Computed values

monoclinic C4H5N2O3P in P21/c by r2SCAN+rVV10 => energy above hull 256 meV/atom, cohesive energy 4.87 eV/atom, density 1.73 g/cm³
hexagonal ScAg2Ga in P63/mmc by r2SCAN => states at the Fermi level 0.58 per eV per atom
rhombohedral Rh3Zn2Ge2 in R-3m by r2SCAN => resistivity times mean free path along worst axis 19.3 ×10⁻¹⁶ Ω m²
tetragonal La3Zn in P4/mmm by r2SCAN => interband ε2 (3 eV) 8.7, interband ε2 (5 eV) 3.8
tetragonal Hf4AgPd3Cu4 in I4mm by MACE-MPA-0 (machine-learned potential) => shear modulus (Hill average) 55.00 GPa, Young's modulus (Hill average) 145.6 GPa, highest zone-centre vibration of the computed cell 161.9 cm⁻¹, energy of mixing from HfPdCu and HfAgCu in the P4/mmm structure -6.320 meV/atom, Poisson's ratio (Hill average) 0.324, longitudinal speed of sound in a polycrystal 4.248 km/s
monoclinic MnCoNi3 in Cm by LDA => magnetic moment 1.14 μB/atom
tetragonal MgBeSn2As4 in I-4 by r2SCAN+rVV10 => quadrupole coupling size (Be) 0.0066 MHz, highest NQR line (Be) 0.0033 MHz, field gradient Vzz (As) -21.9 ×10²¹ V/m², field gradient's asymmetry (As) 0.56, quadrupole coupling size (As) 164 MHz, highest NQR line (As) 86.5 MHz
alumotantite (AlTaO4) by a fit to the RPA's screening (on r2SCAN's bands) => inverse range of the screening 1.45 Å⁻¹
tetragonal W3Si4 in I4/mmm by HISS => theoretical band gap 0.00 eV
GeSiSe3 in P-31m, at 300 K by r2SCAN+rVV10 => cubic forces at classical thermal displacements percent of harmonic 18, four phonon percent of heat carrying phonons scattering 8, tunnelling percent of conductivity 6
BaCu2SnS4 in P3121, La on Ba's site, in the growth that favours it most by r2SCAN with HSE06 band edges => formation energy with Fermi level in mid gap 0.43 eV
rhombohedral Eu3SnI8 in R-3m by r2SCAN+rVV10 => field gradient Vzz (Sn) 1.24 ×10²¹ V/m², field gradient's asymmetry (Sn) 0.00
C8H11N4NaO8 in P-1 by r2SCAN+rVV10 => elastic constant (C11) 33.0 GPa, elastic constant (C12) 13.7 GPa, elastic constant (C13) 14.2 GPa, elastic constant (C22) 32.3 GPa, elastic constant (C23) 24.4 GPa, elastic constant (C33) 62.2 GPa
ZrGe2Si3N8 in Imm2, C substituting for N (next to 1 Ge and 3 Si), 1 in 16 by MACE-MPA-0 (machine-learned potential) => substitution energy 1.86 eV
corundum (Al2O3), C–vacancy complex (C_Al–V_Al) by HSE06 (remark: C_Al–v_Al(-5) may not be converged) => net spin moment (charge -5) 1 μB
orthorhombic CeSi in Pnma by vdW-DF2 => lattice constant a 8.458 Å, lattice constant b 4.007 Å, lattice constant c 6.087 Å [expt.: a = 8.3, b = 3.955, c = 5.952 Å (diffraction, on the paper's own axes)]
orthorhombic ordered Al0.5In0.5Sc in Pmmm, on the lattice of MgSc2In by MS-B86bl => density of states within about 0.2 eV of the Fermi level 0.856 states/eV per atom, mean Fermi velocity 2.793 10⁵ m/s
cubic PaON in F-43m by r2SCAN => electron density of states mass 6.6 m_e, effective density of conduction states at 300 K 4.3e+20 per cm³, distance to the next conduction band 0.59 eV, hole mass 1.4 m_e, hole density of states mass 7.5 m_e, effective density of valence states at 300 K 5.2e+20 per cm³
rhombohedral MgLa2SiSe6 in R-3 by GAM => electron effective mass 0.46 m_e
monoclinic FeAsP in P21/c, conduction electrons by r2SCAN+SOC (remark: The undoped crystal's own electrons and holes change the coefficient by 10 μV/K or more up to 10¹⁹ per cm³ at 600 K and up to 10²⁰ at 900 K, and the second set's often at heavier doping and lower temperature too. Those values hang on the gap, and on giving electrons and holes the same relaxation time. r2SCAN usually makes a gap too narrow) => highest power factor over relaxation time (300 K) 12 ×10¹⁰ W/(m K² s), highest power factor over relaxation time (600 K) 32 ×10¹⁰ W/(m K² s), highest power factor over relaxation time (900 K) 47 ×10¹⁰ W/(m K² s)
orthorhombic ordered Cs0.2K0.8Cl in Immm, on the lattice of CsRb4Cl5 by PBEsol => lowest optical phonon at the zone centre (negative if imaginary) 32.65 cm⁻¹, mean electronic relative permittivity 2.301, long-wavelength refractive index (mean over directions) 1.517
tetragonal Ba2Rh3InSn4 in P-4m2 by r2SCAN => formation energy -0.57 eV/atom
monoclinic ScInTe3 in P21/m by r2SCAN => lowest optical phonon at the zone centre (negative if imaginary) 24.33 cm⁻¹
trigonal AlB2P3 in P3m1 by rev-vdW-DF2 => volume 14.5 Å³/atom